Calculated properties

crystal; space group; case; functional; remark; result; lab value
Re(0001) on MgO(001) (rock salt structure); -; -; r²SCAN+rVV10; this method failed a lab check: a work of adhesion's change between two substrates; "separation work 0.870 J/m2; adhesion energy W_ad (capped at twice the metal's surface energy) 0.867 J/m2; contact angle 137 deg"; -
Si3GeC6; Cm; +0.75% biaxial strain in the (100) plane; HSE06; -; volume 10.1 Å³ per atom; -
C16H8O8Th; C2/c; -; r²SCAN+rVV10; -; incompressibility 26 GPa; -
wurtz-kesterite SnZnLi2S4; -; -; WC; -; calculated minimum direct energy gap 2.182 eV; band gap = 2.87 eV (powder, diffuse reflectance)
Sn4Pd15Zr; P4/mmm; -; r2SCAN; -; Fermi-level density of states 0.20 per eV per atom; -
Hf3CaRb2O8; R3m; -; r2SCAN; -; "electron occupation of the 4p subshell per rubidium atom 6.0; VBM-referenced center of mass of the occupied Rb 4p partial DOS -9.20 eV; electron occupation of the 5d subshell per hafnium atom 1.7; VBM-referenced center of mass of the occupied Hf 5d partial DOS -2.55 eV; electron occupation of the 2p subshell per oxygen atom 5.1; VBM-referenced center of mass of the occupied O 2p partial DOS -1.54 eV"; -
AlIn2Zr3; P4/mmm; -; HSE06; -; E_form -0.45 eV atom⁻¹; -
CdZn2S2Se; C222; +1% biaxial strain in the (001) plane; r2SCAN; -; "strain energy 1.425 meV/atom; average in-plane normal stress (+ tensile, − compressive) 1.117 GPa"; -